First-principles data

Fe$_2$CoPd$_3$ (space group P4/mmm) / r2SCAN meta-GGA / average volume per atom 13 Å^3/atom
ScHfRuRh (space group P4mm) / r2SCAN meta-GGA / shear modulus G 78.8 GPa / elastic modulus (E) 205 GPa / transverse contraction ratio 0.30 / ρ$_{calc}$ 10.6 g/cm³ / bulk modulus of elasticity 173 GPa / universal anisotropy index A^U 0.14
HgSe (space group Cmc2$_1$) / PET-OMat-S+D3(BJ) (machine-learned potential) / average volume per atom 30 Å^3/atom [measured: HgSe (F-43m): volume = 28.15 Å³/atom (diffraction)]
Sr$_3$Rh$_8$B$_6$ (space group Fmmm) / r2SCAN with spin–orbit coupling (remark: The undoped crystal's own electrons and holes change the coefficient by 10 μV/K or more up to 10²¹ per cm³ at 300 K, up to 10²¹ at 600 K and up to 10²¹ at 900 K, and the second set's often at heavier doping and lower temperature too. Those values, of which some even have their sign reversed, hang on the overlap, and on giving electrons and holes the same relaxation time. r2SCAN can close a real gap. HSE06 gives these bands no gap) / intrinsic electrical conductivity in the c direction divided by the relaxation time at 300 K 200 ×10¹⁸ per Ω m s / intrinsic electrical conductivity in the c direction divided by the relaxation time at 600 K 180 ×10¹⁸ per Ω m s / intrinsic electrical conductivity in the c direction divided by the relaxation time at 900 K 170 ×10¹⁸ per Ω m s
CrVO3 (space group P1) / r2SCAN+U / n-type DOS effective mass 8.8 m₀ / electron effective density of states (Nc) at 300 K 6.6e+20 cm⁻³ / E(next same-spin CB) − E(lowest CB) 0.14 eV / m$_h$* 15 m₀ / m$_{dh}$* 11 m₀ / 300 K effective density of valence-band states N$_V$ 8.9e+20 cm⁻³
ZrTaSnS$_6$ (space group P3m1), at p = 1 GPa / r2SCAN+D3(BJ) / lowest ω$_{opt}$(Γ) (< 0 if imaginary) 27.06 cm^-1
Cs$_4$Rb$_2$BiSb (space group P$\bar{6}$m2) / r2SCAN+rVV10 / hole effective mass in the ab plane 1.6 m₀ / hole effective mass along [001] 2.1 m₀
CaNi$_3$Sn$_2$ (space group P6$_3$/mmc) / r2SCAN meta-GGA / unscreened Drude plasma energy 4.66 eV / smallest principal Drude plasma energy ħω_p 2.00 eV / energy of the lowest plasmon mode 13.34 eV / plasmonic figure of merit −ε′/ε″ at 633 nm 0.28 / solar energy absorption of an opaque layer 43 % / T$_{vis}$ of a 10 nm film 41 %
Zn4Se3S (space group P-43m), electrons / r2SCAN with spin–orbit coupling / S at carrier concentration 1e+18 cm⁻³ and T = 300 K -249 μV/K / S at carrier concentration 1e+19 cm⁻³ and T = 300 K -91 μV/K / S at carrier concentration 1e+20 cm⁻³ and T = 300 K -24 μV/K
ScInO$_3$ (space group Pna2$_1$) / MACE-MPA-0+D3(BJ) (machine-learned potential) / bulk elastic modulus 170 GPa
amorphous Ge$_{31}$Sb$_{33}$Se$_{36}$ / r2SCAN+rVV10 (remark: a learned potential made the glass) / vibrational specific heat (harmonic, T = 100 K) 0.201 J/g·K / vibrational specific heat (harmonic, T = 150 K) 0.235 J/g·K / vibrational specific heat (harmonic, T = 200 K) 0.250 J/g·K / vibrational specific heat (harmonic, T = 250 K) 0.258 J/g·K / vibrational specific heat (harmonic, T = 300 K) 0.263 J/g·K / vibrational specific heat (harmonic, T = 400 K) 0.267 J/g·K
Lu$_2$Hf$_2$O$_7$ (space group C2/m), electrons as charge carriers / r2SCAN with spin–orbit coupling / S at carrier concentration 1e+18 cm⁻³ and T = 900 K -540 μV/K / S at carrier concentration 1e+19 cm⁻³ and T = 900 K -343 μV/K / S at carrier concentration 1e+20 cm⁻³ and T = 900 K -160 μV/K
KCoOsP$_2$ (space group I$\bar{4}$m2) / r2SCAN meta-GGA / real part ε$_1$ of the complex permittivity for 633 nm light 9.1 / Im(ε) at 633 nm 14
chalcopyrite MgSnAs$_2$ (space group I$\bar{4}$2d), temperature: 300 / Boltzmann equation in r2SCAN / isotropic average of the lattice thermal conductivity tensor at 300 K (Boltzmann transport, r2SCAN meta-GGA) 13.96 W/mK / lowest principal lattice thermal conductivity at 300 K from the phonon Boltzmann equation with r2SCAN force constants 13.72 W/mK / κ$_L$,max/κ$_L$,min at 300 K (r2SCAN, BTE) 1.05 / ⟨Γ/ω⟩ (phonon BTE, r2SCAN, 300 K) 0.70 % / wave-like tunneling fraction of the lattice thermal conductivity at 300 K from the Boltzmann transport equation with r2SCAN 0.86 %
In4GaP2Sb3 (space group R3m) / PET-OMat-S (machine-learned potential) (remark: without LO-TO splitting) / highest phonon wavenumber at q = 0 (without LO–TO splitting) 291 cm^-1
Co$_{73}$Cr$_7$Zr$_{20}$ glass / r2SCAN meta-GGA (remark: a learned potential made the glass) / volumetric mass density 8.098 g/cm³ / formation energy 0.022 eV per atom
La4Rh4PbSi3 (space group I4mm) / r2SCAN meta-GGA / lowest ω$_{opt}$(Γ) (< 0 if imaginary) 67.08 cm^-1
BiInS (space group C2/m), electrons as charge carriers / HSE06 with spin–orbit coupling / S at carrier concentration 1e+18 cm⁻³ and T = 900 K -66 μV/K / S at carrier concentration 1e+19 cm⁻³ and T = 900 K -223 μV/K / S at carrier concentration 1e+20 cm⁻³ and T = 900 K -125 μV/K
Bi$_3$Ga$_5$O$_{12}$ (space group Ia$\bar{3}$d), interstitial H (H$_{i}$) / r2SCAN, against HSE06's band edges / depth of the donor charge transition level from the CBM 1.25 eV / ionization energy of the deepest defect level, measured from the nearer band edge 1.25 eV / acceptor level above the VBM 3.16 eV / H⁺ interstitial formation energy at the top of the valence band (chemical potential from H$_2$ gas) -1.35 eV
InGaP$_2$(100) [P$\bar{4}$m2] [zincblende (110)]/BaZrN$_2$(001) [P4/nmm] interface / r2SCAN+rVV10 / work of separation (WoS) 0.615 J/m^2 / minimum interfacial distance 2.22 Å / dipole-induced potential shift at the interface 2.09 eV
Fr$_2$PaI$_6$ (space group Fm$\bar{3}$m) / r2SCAN+rVV10 / hull distance 0.0 meV per atom / ρ$_{calc}$ 5.63 g/cm³ / E$_{form}$ (SOC) -1.487 eV per atom
LaYCo$_{17}$ (space group R3m) / r2SCAN meta-GGA / La 5d partial density of states at the Fermi level per eV per La atom 0.46 / La 4f partial density of states at the Fermi level per eV per La atom 0.086 / Y 4d partial density of states at the Fermi level per eV per Y atom 0.55 / Co 3d partial density of states at the Fermi level per eV per Co atom 0.85
La$_8$Ga$_2$Ge (space group C2/m) / r2SCAN meta-GGA (remark: metallic, and in good metals electrons carry most of the heat) / ratio of bulk modulus to shear modulus 3.16 / compressional wave velocity 2.91 km s⁻¹ / S-wave velocity V$_S$ 1.37 km s⁻¹ / Debye sound velocity v$_D$ 1.55 km s⁻¹ / characteristic Debye temperature Θ 147 K / glass limit of κ$_{lat}$ 0.32 W/mK
Cu$_2$AgAu$_3$ (space group P4/mmm) / r2SCAN meta-GGA / unscreened Drude plasma energy 8.47 eV / smallest principal Drude plasma energy ħω_p 7.86 eV / plasmonic figure of merit −ε′/ε″ at 633 nm 1.9 / solar energy absorption of an opaque layer 21 % / T$_{vis}$ of a 10 nm film 47 % / hyperbolic window width 0.00 eV
Cu3(OH)2F4 (space group P21/c) / r2SCAN meta-GGA / mass-specific isochoric heat capacity at 298 K 0.648 J/g·K
Co$_{10}$Ge$_3$O$_{16}$ (space group R$\bar{3}$m) / r2SCAN+U / ω$_{max}$ 746 cm^-1 / phonon band center 350 cm^-1 / Debye temperature from the mean phonon frequency 672 K / largest gap in the vibrational density of states (VDOS) 22 cm^-1 / ZPE 65.2 meV per atom / mass-specific isochoric heat capacity at 298 K 0.528 J/g·K
R-3m MoB2(10-14) on Fm-3m K2S(111) / r2SCAN+rVV10 (remark: this method failed a lab check: work of separation) / work of separation (WoS) 0.603 J/m^2
EuIBr (space group Pnma) / r2SCAN+rVV10 / Eu-site V$_{zz}$ 4.17 ×10²¹ V/m² / η$_Q$(Eu) 0.91 / Eu quadrupolar coupling constant C$_Q$ (absolute value) 91.1 MHz / highest Eu NQR frequency 24.4 MHz / I-site V$_{zz}$ -8.83 ×10²¹ V/m² / η$_Q$(I) 0.03
amorphous As$_{17}$Ge$_{35}$Se$_{48}$ / r2SCAN+rVV10 (remark: a learned potential made the glass) / vibrational specific heat (harmonic, T = 100 K) 0.222 J/g·K / vibrational specific heat (harmonic, T = 150 K) 0.269 J/g·K / vibrational specific heat (harmonic, T = 200 K) 0.291 J/g·K / vibrational specific heat (harmonic, T = 250 K) 0.303 J/g·K / vibrational specific heat (harmonic, T = 300 K) 0.310 J/g·K / vibrational specific heat (harmonic, T = 400 K) 0.318 J/g·K
Ba3Al6Si2O16 (space group C2) / DFT (PBEsol) / shear modulus G 40 GPa / elastic modulus (E) 102 GPa
LaCuGa$_3$ (101) (space group I4mm), half a layer of La termination above Ga and Cu and, on the other side, half a layer of La termination above Ga and Ga / r2SCAN meta-GGA / mean surface excess energy per unit area 1.31 J/m^2 / directionally averaged mean tensile surface stress f 1.2 N/m
GdCoSi$_2$ (110) (space group Cmcm), Gd termination above Si / r2SCAN meta-GGA / change in distance of the outermost Gd atoms from the slab midplane on relaxation -0.21 Å